Pb2SnGeTe4 [P1], (011) surface by r²SCAN => specific surface energy 0.24 J m⁻²
monoclinic BiO₂ [C2/c], against: InP by G₀W₀@r²SCAN => theoretical Eg^G₀W₀ 2.15 eV; vs measured: band gap 2.0 eV (powder)
rhombohedral Ti₂V₂C₃ [R3̄m] by PBEsol+DMFT => highest long-lived on-site d-electron moment in the paramagnetic (PM) phase 0.139 μ_B, largest equal-time local magnetic moment of any d shell 1.740 μ_B, quasiparticle mass enhancement 1.167
monoclinic Ca₅PbBr₁₂ [C2/m] by r²SCAN+rVV10 shifted to the HSE06 gap => refractive index at 589 nm normal to the ab plane 1.87, refractive index at 589 nm for light polarized along b 1.92, index of refraction along a at a wavelength of 589 nm 1.92
trigonal CdB₂C₈N₈ [P3̄m1] by rev-vdW-DF2 => heat of formation 0.22 eV/atom
rhombohedral LiPbF₃ [R3m] by r²SCAN => harmonic average of the effective mass of holes over crystal directions 1.309 m₀
hexagonal Na₃Ba₃As₂Bi [P6̄2m], external pressure of 1.5 GPa by DD-r²SCANH => theoretical minimum vertical band gap 1.591 eV
tetragonal HgCdBr₄ [P4̄m2] by r²SCAN+rVV10 => asymmetry parameter of the electric field gradient at Cd 0.00
tetragonal W₄Co [I4/m] by GGA-PBEsol => mass per unit volume 17.79 g/cm³, mean nearest-neighbour distance 2.658 Å, a 6.868 Å, c lattice constant 3.143 Å, mean Co–neighbor distance (8 nearest neighbors) 2.670 Å
hexagonal Zr₉Mo₄B [P6₃/mmc] by r²SCAN => resistivity × MFP, worst axis 36.9 ×10⁻¹⁶ Ω m²
monoclinic KLaSiS₄ [P2₁/m] by r²SCAN+rVV10 => closest Si–S contact distance 2.10 Å, closest La–S contact distance 2.88 Å, closest K–S contact distance 3.23 Å
rhombohedral HfTi₂N₂ [R3̄m] by r²SCAN => K0 219 GPa